What is the electron affinity of lithium (Li)? It is 0.62 eV.

What is the electron affinity of beryllium (Be)? It is zero or negative, since the atom doesn't bind an extra electron.

For boron (B), the electron affinity is 0.28 eV.

The element carbon (C) has an electron affinity of 1.26 eV.

The electron affinity of nitrogen (N) is not positive, as its atom forms no stable anion.

Oxygen (O)'s electron affinity is 1.46 eV.